Simulation summary

According to r2SCAN+U, FeIrTa₂O₈ (Imm2, #44) has a formation energy of -2.4 eV/atom.

At the r2SCAN+U+rVV10 level, Li₂CuO₂ (Immm, #71) shows a formation energy of -1.6 eV/atom. As measured, it has a formation enthalpy of -778.2 kJ/mol (powder, 298 K, oxide melt drop solution calorimetry).

At the LDA level, ordered Cd₀.₂Zn₀.₈S₀.₄Te₀.₆ (Cm, #8) (remark: doubtful: it includes the strain energy of another functional's geometry) shows a formation energy of -0.5 eV/atom.

According to PBE, CsOH (Cmc2₁, #36) has a formation energy of -1.3 eV/atom. Measurements on CsOH (Cmcm) find a formation enthalpy of -1.405 eV/atom (298 K).

At the r2SCAN level, L11 PdPt shows a formation energy of 0.0 eV/atom.

According to r2SCAN, TiCo6Sn6 (P6/mmm) (remark: doubtful) has a formation energy of 0.0 eV/atom.

According to r2SCAN, Ti₅Sn₄ (P6₃/mcm, #193) has a formation energy of -0.4 eV/atom.

At the LDA level, AgSeO₂F (P2₁/m, #11) (remark: doubtful: it includes the strain energy of another functional's geometry) shows a formation energy of -0.7 eV/atom.

At the r2SCAN level, La₃Y₄In₄ (Immm, #71) shows a formation energy of -0.5 eV/atom.

According to r2SCAN+U, MnCrGeO₆ (P4₂nm, #102) has a formation energy of -1.9 eV/atom.

According to SCAN+rVV10, Fe5Ni (P4/mmm) (remark: not the ground state; doubtful: it includes the strain energy of another functional's geometry) has a formation energy of 0.0 eV/atom.

At the MACE-MPA-0 (machine-learned potential) level, LaAg₄In (F4̄3m, #216) shows a formation energy of -0.3 eV/atom.

According to SevenNet-0 (machine-learned potential), Sn₂GeSe₃ (C2/c, #15) has a formation energy of -0.4 eV/atom.

According to RPA@r2SCAN, cubic CaGeO3 perovskite (Pm-3m) has a formation energy of -2.5 eV/atom. As measured, CaGeO3 (triclinic, P-1) has a formation enthalpy of -1285.3 kJ/mol (298 K).

According to HSE06, Ag₃AuS₂ (R3̄m, #166) has a formation energy of -0.2 eV/atom.

At the SCAN+rVV10 level, NiPd3In8 (Pm-3m) shows a formation energy of -0.4 eV/atom.

At the PBEsol level, In₂GaAs₂P (Cm, #8) shows a formation energy of -0.2 eV/atom.

At the r2SCAN level, Sc₄Ni₂GaGe₄ (C2/m, #12) shows a formation energy of -0.8 eV/atom.

According to r2SCAN, Y6C2Se2S (C2/m) has a formation energy of -1.5 eV/atom.

At the vdW-DF2 level, ordered Sn₀.₂Ge₀.₂Si₀.₆ (Imm2, #44) (remark: doubtful: it includes the strain energy of another functional's geometry) shows a formation energy of 0.2 eV/atom.

At the r2SCAN level, Zn₂TiO₄ (Imma, #74) shows a formation energy of -2.3 eV/atom. Experiment gives Zn2TiO4 (Fd-3m) a formation enthalpy of -1650 kJ/mol (298 K).

According to PBEsol+D3(BJ), Au₃In₄Sn₂ (I4̄m2, #119) (remark: doubtful: it includes the strain energy of another functional's geometry) has a formation energy of -0.2 eV/atom.

According to optPBE-vdW, MoReS₄ (Pm, #6) (remark: doubtful: it includes the strain energy of another functional's geometry) has a formation energy of -0.7 eV/atom.

At the HSE06 level, ScZr₃ (Pmm2, #25) (remark: doubtful: it includes the strain energy of another functional's geometry) shows a formation energy of 0.0 eV/atom.